Q: What does r2SCAN+rVV10 give for RbGaTe2 (space group I4/mcm)?
A: The energy offset between the first and second valence bands is 0.00 eV.

Task: estimate the r2SCAN result for Co3Sb (space group Cmcm).
Answer: formation enthalpy 0.1 eV/atom

Q: What does r2SCAN shifted to the HSE06 gap give for LiSr3As2H (space group Pnma)?
A: The n(0) is 2.60, the high-frequency dielectric constant is 6.78, the index of refraction n for 589 nm light is 3.01, the long-wavelength Δn is 0.017, the double refraction for 589 nm light is 0.112 and the photon energy hν at the 1 per micron onset of direct absorption is 2.29 eV.

Task: estimate the HSE06+BSE result for zircon-type LuVO4 (space group I41/amd) (+3% biaxial strain in the (001) plane, other dimensions held) (remark: doubtful).
Answer: exciton binding energy (lowest direct state) 1.266 eV, energy of the lowest optically active exciton 3.962 eV and index of refraction at 589 nm (excitons included) 2.137

Task: estimate the r2SCAN + SOC result for RbAgCdS2 (space group Cmme).
Answer: spin splitting of the valence band 0.00 meV, linear-in-k valence-band spin-splitting parameter 0.00 eV Å, spin splitting of the conduction band 0.00 meV and CB spin-splitting coefficient α 0.00 eV Å

Q: What does r2SCAN give for Ti6SnBi2 (space group P-62m)?
A: The shear modulus G is 31.8 GPa, the Young's modulus of elasticity is 86.9 GPa, the transverse contraction ratio is 0.37, the ρ_calc is 7.67 g/cm³, the K is 108 GPa and the universal anisotropy index A^U is 0.64.

Q: What does HSE06 give for the (100) surface of InMoO4 (space group P21/c) (ending in O over Mo, from the bulk band edges)?
A: The E_vac − E_VBM is 8.0 eV.

Q: What does r2SCAN give for TlAg(SO4)2 (space group C2/m)?
A: The energy offset between the first and second valence bands is 0.07 eV.

Q: What does r2SCAN+U give for RbCe2O4 (space group Cmcm)?
A: The formation enthalpy is -3.2 eV/atom.

Task: estimate the r2SCAN result for Fe2AlGe (space group P4/mmm).
Answer: ρλ figure of merit along the worst transport axis 10.6 ×10⁻¹⁶ Ω m²

Task: estimate the HSE06 result for a disordered solid solution of Sc0.5Al1.5O3 (space group R-3c).
Answer: theoretical Eg (with SOC) 6.57 eV

Task: estimate the r2SCAN+rVV10 with HSE06 band edges result for a P-4m2 AlInP2(112) [zincblende (110)]/Pca2_1 Bi2MoO6(100) junction.
Answer: valence band discontinuity ΔEv (positive if higher in AlInP2) 2.13 eV and conduction band discontinuity ΔEc (positive if higher in AlInP2) 1.28 eV

Task: estimate the r2SCAN result for ScTi2ZnN (space group P4/mmm).
Answer: EFG Vzz (N) 0.58 ×10²¹ V/m², N quadrupolar asymmetry parameter ηQ 0.00, magnitude of CQ(N) 0.286 MHz and highest zero-field quadrupole resonance frequency of the N nuclei 0.215 MHz

Task: estimate the HSE06 result for La3CoSn (space group Pm-3m) ((111) in-plane biaxial strain of +0.8%).
Answer: lowest ω_opt(Γ) (< 0 if imaginary) 67.04 cm⁻¹

Task: estimate the r2SCAN result for HfZr2RhAu2Al3 (space group Amm2).
Answer: elastic stiffness constant C44 67.6 GPa, elastic stiffness constant C55 98.1 GPa and elastic stiffness constant C66 99.7 GPa

Q: What does r2SCAN+rVV10 give for I-42m Ag2BaGeS4(100)/P6_3mc PbI2(0001) [4H polytype]?
A: The work of separation is 0.177 J/m2, the shortest film–substrate distance is 3.52 Å and the interfacial dipole shift is 0.175 eV.

Task: estimate the r2SCANh result for 6H-GaP (space group P63mc) (remark: without LO-TO splitting).
Answer: highest-frequency Γ mode without LO–TO splitting 400 cm⁻¹
As measured, GaP (F-43m) has a highest zone-centre phonon of 366 cm⁻¹ (300 K, infrared reflectivity).

Task: estimate the r2SCAN + SOC result for p-type carriers in Tm(HCO2)3 (space group R3m).
Answer: (PF/τ)_max (300 K) 49 ×10¹⁰ W/(m K² s), (PF/τ)_max (600 K) 76 ×10¹⁰ W/(m K² s) and (PF/τ)_max (900 K) 91 ×10¹⁰ W/(m K² s)

Task: estimate the r2SCAN+U+rVV10 shifted to the HSE06 gap result for Cs3LiCr2Br9 (space group P-3m1).
Answer: theoretical energy difference ΔE (absorption onset minus band gap) 0.10 eV, photon energy hν at the 10 per micron onset of direct absorption 0.60 eV, absorption coefficient at 589 nm from direct transitions 9.8 per μm and ideal solar cell efficiency for a 0.5 μm thick absorber with direct absorption only 8.7 %

Task: estimate the r2SCAN result for MgAu6Sb (space group P4/mmm) (remark: elastically unstable).
Answer: elastic stiffness constant C11 149 GPa, elastic stiffness constant C12 117 GPa, elastic stiffness constant C13 101 GPa, elastic stiffness constant C33 117 GPa, elastic stiffness constant C44 -14.6 GPa and elastic stiffness constant C66 27.9 GPa

Q: What does r2SCAN give for Pd9CuAu2 (space group P4/mmm)?
A: The K is 176 GPa.

Task: estimate the r2SCAN result for BaSr3Ca8 (space group Cm).
Answer: B0 15 GPa

Q: What does HSE06, corrected for spin-orbit coupling give for AsSeI (space group P2_1/c) (remark: it relaxed far from the starting structure)?
A: The theoretical lowest direct bandgap is 2.51 eV.

Task: estimate the r2SCAN result for FeRh2Zn (space group P4/mmm).
Answer: atomic volume 13 Å³ per atom

Q: What does r2SCAN give for BaZn3 (space group Pmmn) (remark: metallic, and in good metals electrons carry most of the heat)?
A: The Wiedemann–Franz estimate of κe at room temperature is 17 W/m-K, the K/μ is 2.23, the longitudinal sound velocity vL is 3.38 km/s, the S-wave velocity VS is 1.79 km/s, the average sound velocity is 2.00 km/s, the Debye temperature θD is 205 K and the minimum lattice thermal conductivity κ_min is 0.46 W/m-K.

Q: What does PET-OMat-S (machine-learned potential) give for Sc4PtNi2Ga (space group R-3m)?
A: The B0 is 106 GPa.

Task: estimate the r2SCAN result for SrIn3 (space group P6_3/mmc).
Answer: root mean square atomic displacement (Sr, ∥ c, 298 K) 0.140 Å, root-mean-square displacement of strontium perpendicular to the c axis at 298 K 0.138 Å, root mean square atomic displacement (In, ∥ c, 298 K) 0.125 Å and root-mean-square displacement of indium perpendicular to the c axis at 298 K 0.160 Å

Task: estimate the r2SCAN with hybrid band edges result for amorphous B0.6Ba0.4O1.3 on a GaN substrate (remark: a learned potential made the glass; this method failed a lab check: barrier for electrons).
Answer: conduction band offset (B0.6Ba0.4O1.3 relative to GaN) 2.476 eV

Q: What does HSE06 give for SrUO3 (space group Pnma)?
A: The theoretical lowest direct bandgap is 2.41 eV.

Task: estimate the r2SCAN + SOC result for p-type carriers in CsNbF6 (space group R-3) (remark: The holes are so heavy that they may hop rather than move in bands, which the calculation assumes).
Answer: S (900 K, doping 1e+18 cm⁻³) 953 μV K⁻¹, S (900 K, doping 1e+19 cm⁻³) 755 μV K⁻¹, S (900 K, doping 1e+20 cm⁻³) 556 μV K⁻¹ and S (900 K, doping 1e+21 cm⁻³) 357 μV K⁻¹

Task: estimate the LDA result for HfIr (space group Pm-3m) (lattice parameters set to TiIr values).
Answer: electronic DOS in a window of about ±0.2 eV centered on the Fermi energy 0.769 states/eV per atom and average Fermi velocity 6.924 10⁵ m/s

Q: What does HSE06 give for InCrUO6 (space group P-31c)?
A: The theoretical band gap is 2.9 eV.